{"compound": "TlC3H2Se", "space_group": "P-1", "method": "r2SCAN meta-GGA", "electronic permittivity": 6.07, "ionic permittivity": 9.45, "refractive index": 2.46, "birefringence": 0.145, "reflectance below the gap": 0.179, "electronic polarisability [Å³ per formula unit]": 16.5}
{"compound": "tetragonal barium peroxide", "space_group": "#139", "method": "r2SCAN0", "electronic permittivity": 3.13, "lowest optical vibration at Γ [cm⁻¹]": 176, "highest vibration at Γ, with the longitudinal shift [cm⁻¹]": 979}
{"compound": "V2NiF12", "space_group": "#2", "method": "r2SCAN+U+rVV10 and HSE06", "electronic permittivity": 2.70, "ionic permittivity": 2.91, "refractive index": 1.64, "birefringence": 0.024, "reflectance below the gap": 0.059, "electronic polarisability [Å³ per formula unit]": 15.4}
{"compound": "Y3Ga5ZrO14", "space_group": "P321", "method": "r2SCAN meta-GGA", "remark": "has imaginary modes", "electronic permittivity": 3.80, "refractive index": 1.95, "birefringence": 0.060, "reflectance below the gap": 0.104, "electronic polarisability [Å³ per formula unit]": 32.7, "highest polar longitudinal frequency [cm-1]": 751}
{"compound": "Tl5Se2Br", "space_group": "#140", "method": "r2SCAN and r2SCAN+rVV10", "electronic permittivity": 11.4, "ionic permittivity": 26.2, "refractive index": 3.38, "birefringence": 0.057, "reflectance below the gap": 0.295, "electronic polarisability [Å³ per formula unit]": 44.5}
{"compound": "TlLiO2", "space_group": "#141", "method": "r2SCAN meta-GGA", "electronic permittivity": 5.93, "refractive index": 2.44, "birefringence": 0.155, "reflectance below the gap": 0.175, "electronic polarisability [Å³ per formula unit]": 7.09, "highest polar longitudinal frequency [cm-1]": 552}
{"compound": "KErS2", "space_group": "R-3m", "method": "HSE06 hybrid DFT", "electronic permittivity": 4.35, "refractive index": 2.09, "birefringence": 0.225, "reflectance below the gap": 0.124, "electronic polarisability [Å³ per formula unit]": 12.5}
{"compound": "calcium orthoplumbate", "space_group": "#55", "method": "HSE06 hybrid DFT", "electronic permittivity": 3.99, "refractive index": 2.00, "birefringence": 0.106, "reflectance below the gap": 0.111, "electronic polarisability [Å³ per formula unit]": 11.5}
{"compound": "platinum pyrophosphate", "space_group": "#14", "method": "HSE06 hybrid DFT", "electronic permittivity": 3.52, "refractive index": 1.88, "birefringence": 0.132, "reflectance below the gap": 0.093, "electronic polarisability [Å³ per formula unit]": 13.3}
{"compound": "AuCa2As", "space_group": "#225", "method": "r2SCAN meta-GGA", "electronic permittivity": 27.4, "ionic permittivity": 22.2, "refractive index": 5.23, "birefringence": 0.000, "reflectance below the gap": 0.461, "electronic polarisability [Å³ per formula unit]": 20.2}
{"compound": "Bi2Cu2O2TeS", "space_group": "P4mm", "method": "r2SCAN meta-GGA", "electronic permittivity": 13.2, "ionic permittivity": 99.6, "refractive index": 3.63, "birefringence": 0.310, "reflectance below the gap": 0.323, "electronic polarisability [Å³ per formula unit]": 27.4}
{"compound": "In2BaTe2S2", "space_group": "#66", "method": "r2SCAN and r2SCAN+rVV10", "electronic permittivity": 6.09, "ionic permittivity": 4.64, "refractive index": 2.47, "birefringence": 0.528, "reflectance below the gap": 0.179, "electronic polarisability [Å³ per formula unit]": 35.0}
{"compound": "Mn2OF3", "space_group": "#74", "method": "r2SCAN+U and HSE06", "electronic permittivity": 4.11, "ionic permittivity": 6.91, "refractive index": 2.03, "birefringence": 0.524, "reflectance below the gap": 0.115, "electronic polarisability [Å³ per formula unit]": 8.70}
{"compound": "ZnIn2SeS3", "space_group": "P1", "method": "r2SCAN and r2SCAN+rVV10", "electronic permittivity": 5.92, "ionic permittivity": 3.37, "refractive index": 2.43, "birefringence": 0.019, "reflectance below the gap": 0.174, "electronic polarisability [Å³ per formula unit]": 25.4}
{"compound": "GaY3O6", "space_group": "#36", "method": "r2SCAN meta-GGA", "electronic permittivity": 3.84, "ionic permittivity": 9.61, "refractive index": 1.96, "birefringence": 0.039, "reflectance below the gap": 0.105, "electronic polarisability [Å³ per formula unit]": 15.4}
{"compound": "Mn2CaAs2", "space_group": "#164", "method": "r2SCAN and HSE06", "electronic permittivity": 8.88, "ionic permittivity": 4.62, "refractive index": 2.98, "birefringence": 0.030, "reflectance below the gap": 0.248, "electronic polarisability [Å³ per formula unit]": 18.6}
{"compound": "La2TeF4", "space_group": "#166", "method": "HSE06 hybrid DFT", "electronic permittivity": 4.42, "refractive index": 2.10, "birefringence": 0.134, "reflectance below the gap": 0.126, "electronic polarisability [Å³ per formula unit]": 16.1}
{"compound": "Ag3ScAs2O8", "space_group": "#12", "method": "r2SCAN meta-GGA", "remark": "has imaginary modes", "electronic permittivity": 4.08, "refractive index": 2.02, "birefringence": 0.046, "reflectance below the gap": 0.114, "electronic polarisability [Å³ per formula unit]": 22.6, "highest polar longitudinal frequency [cm-1]": 889}
{"compound": "MoNaKO2F4", "space_group": "#129", "method": "HSE06 hybrid DFT", "electronic permittivity": 2.23, "refractive index": 1.49, "birefringence": 0.150, "reflectance below the gap": 0.039, "electronic polarisability [Å³ per formula unit]": 10.2}
{"compound": "praseodymium oxytelluride", "space_group": "#139", "method": "HSE06 hybrid DFT", "electronic permittivity": 6.03, "lowest optical vibration at Γ [cm⁻¹]": 67, "highest vibration at Γ, with the longitudinal shift [cm⁻¹]": 541}
{"compound": "Th2FeSe5", "space_group": "#15", "method": "r2SCAN and HSE06", "electronic permittivity": 8.99, "ionic permittivity": 14.4, "refractive index": 3.00, "birefringence": 0.107, "reflectance below the gap": 0.250, "electronic polarisability [Å³ per formula unit]": 34.3}
{"compound": "InScMnF6", "space_group": "#149", "method": "HSE06 hybrid DFT", "electronic permittivity": 2.42, "refractive index": 1.55, "birefringence": 0.010, "reflectance below the gap": 0.047, "electronic polarisability [Å³ per formula unit]": 12.0}
{"compound": "copper bismuthate", "space_group": "#108", "method": "HSE06 hybrid DFT", "electronic permittivity": 5.34, "refractive index": 2.31, "birefringence": 0.019, "reflectance below the gap": 0.157, "electronic polarisability [Å³ per formula unit]": 15.3}
{"compound": "NaH6TeO6F", "space_group": "#146", "method": "HSE06 hybrid DFT", "electronic permittivity": 2.48, "refractive index": 1.58, "birefringence": 0.025, "reflectance below the gap": 0.050, "electronic polarisability [Å³ per formula unit]": 10.7}
{"compound": "Sr2Se3", "space_group": "#15", "method": "r2SCAN and r2SCAN+rVV10", "electronic permittivity": 7.06, "ionic permittivity": 9.57, "refractive index": 2.66, "birefringence": 1.102, "reflectance below the gap": 0.205, "electronic polarisability [Å³ per formula unit]": 22.5}
{"compound": "SrW2O6", "space_group": "C2/m", "method": "HSE06 hybrid DFT", "electronic permittivity": 4.29, "refractive index": 2.07, "birefringence": 0.553, "reflectance below the gap": 0.122, "electronic polarisability [Å³ per formula unit]": 16.2}
{"compound": "scheelite-type barium molybdate", "method": "HSE06 hybrid DFT", "electronic permittivity": 3.25, "refractive index": 1.80, "birefringence": 0.007, "reflectance below the gap": 0.082, "electronic polarisability [Å³ per formula unit]": 10.3}
{"compound": "BaAg2SnF8", "space_group": "P2/m", "method": "HSE06 hybrid DFT", "electronic permittivity": 2.37, "refractive index": 1.54, "birefringence": 0.024, "reflectance below the gap": 0.045, "electronic polarisability [Å³ per formula unit]": 14.4}
{"compound": "Mg6NiMnO8", "space_group": "P4/mmm", "method": "HSE06 hybrid DFT", "electronic permittivity": 3.44, "refractive index": 1.85, "birefringence": 0.038, "reflectance below the gap": 0.089, "electronic polarisability [Å³ per formula unit]": 16.3}
{"compound": "yttrium monosilicate", "space_group": "#62", "method": "HSE06 hybrid DFT", "electronic permittivity": 3.39, "refractive index": 1.84, "birefringence": 0.030, "reflectance below the gap": 0.088, "electronic polarisability [Å³ per formula unit]": 10.5, "experimental value": "Y2SiO5 (C2/c): electronic permittivity = 3.12 (middle principal value, infrared generalized ellipsometry); Y2SiO5 (phase not stated): refractive index = 1.8 (single crystal, at 420 nm)"}
{"compound": "ilmenite-type manganese metagermanate", "space_group": "#148", "method": "PBEsol+U", "electronic permittivity": 4.38, "ionic permittivity": 9.30, "refractive index": 2.09, "birefringence": 0.047, "reflectance below the gap": 0.125, "electronic polarisability [Å³ per formula unit]": 6.67, "experimental value": "MnGeO3 (orthopyroxene (enstatite type), Pbca): refractive index = 1.833 (single crystal, at 589 nm, middle principal value)"}
{"compound": "BiLaS3", "space_group": "#11", "method": "r2SCAN and r2SCAN+rVV10", "electronic permittivity": 8.97, "ionic permittivity": 28.8, "refractive index": 3.00, "birefringence": 0.226, "reflectance below the gap": 0.249, "electronic polarisability [Å³ per formula unit]": 22.5}